Researchers measured Li2Si2O5 (Ccc2, powder, along b, 298 to 673 K) and found that its linear thermal expansion coefficient is 6.8 10⁻⁶/K.

When NiTiSn (F-43m, powder, cubic half-Heusler, 295 K) is measured, the linear thermal expansion coefficient is 10.3 10⁻⁶/K.